Formula & Symmetry & System & Theory & Volume [Å³ per atom] & measured \\
\hline
LiMnO(PO4) & P-1 & - & r2SCAN+U & 10 & - \\
tetragonal Zn$_2$AuNi & P4/mmm, No. 123 & - & r2SCAN & 14 & - \\
monoclinic Mn$_2$Ag$_3$LiO$_6$ & C2/m, No. 12 & - & r2SCAN+U & 11 & - \\
orthorhombic GaZnAg$_4$ & Pnma, No. 62 & - & r2SCAN & 16 & - \\
Ir5In6 & Immm & - & r2SCAN & 18 & - \\
monoclinic SnHf$_2$Se$_5$Te & Cm, No. 8 & - & HSE06+D3 & 27 & - \\
pyrite-type NiSe2 & Pa-3 & - & PET-OMATPES (a learned potential that was trained on r2SCAN), at its own relaxed structure and not DFT's & 18 & volume = 17.65 Å³/atom (diffraction) \\
β-InSe & P63/mmc & +2% uniaxial strain along [0001] & HSE06+D3 & 31 & - \\
orthorhombic Co$_5$Fe$_3$ & Amm2, No. 38 & - & r2SCAN & 11 & - \\
orthorhombic CdGe$_2$ZnO$_4$ & Cmmm, No. 65 & - & PBEsol & 12 & - \\
orthorhombic Cu$_2$LuMg & Cmcm, No. 63 & - & r2SCAN & 18 & - \\
rhombohedral U$_3$K$_3$GeS$_8$ & R$\bar{3}$m, No. 166 & - & r2SCAN+rVV10 & 27 & - \\